Computed values

| compound | symmetry | case | experiment | method | result |
|---|---|---|---|---|---|
| Zn₄Pb₄S₇Se | P3m1, #156 | - | - | r²SCAN+rVV10 | E_f -0.67 eV atom⁻¹ |
| wolframite-type NbScO₄ | - | point defect F_O, site 4g at 0.28 0.39 0.06 | - | HSE06 | donor level (1+/0) above Ev 4.34 eV; donor level (1+/0) below Ec 0.87 eV |
| GaZn₂AgO₄ | I-42m, #121 | point defect V_Zn | - | r²SCAN with HSE06 band edges | number of unpaired electrons (q = 0) 2; number of unpaired electrons (q = -1) 1 |
| Al₄EuBaO₈ | Imm2, #44 | - | - | r²SCAN shifted to the HSE06 gap | long-wavelength refractive index 1.69; clamped-ion dielectric permittivity ε(∞) 2.85; index of refraction at 589 nm 1.72; long-wavelength Δn 0.006; birefringence (λ = 589 nm) 0.012; optical absorption edge at 1 μm⁻¹ (direct transitions only) 2.51 eV |
| MnHg₂Rb₃Cl₉ | P-3m1, #164 | - | - | HSE06 | maximum absolute site-projected moment within Mn spheres 4.45 Bohr magnetons |
| MoLi₂Te₄ | I-42m, #121 | at 4 GPa | - | r²SCAN+rVV10 | cell volume per atom 27.1 Å³/atom |
| Bi₂Sn₂Sc₅ | Cmce, #64 | - | - | r²SCAN | Sc–Sn nearest-neighbor distance 2.91 Å; Sc–Bi nearest-neighbor distance 3.00 Å |
| Th₃As₄ | P4/nmm, #129 | - | Th3As4 (I-43d): band gap = 0.39 eV (experimental value quoted from Schoenes et al.) | HSE06 | computed E_gap 0.00 eV |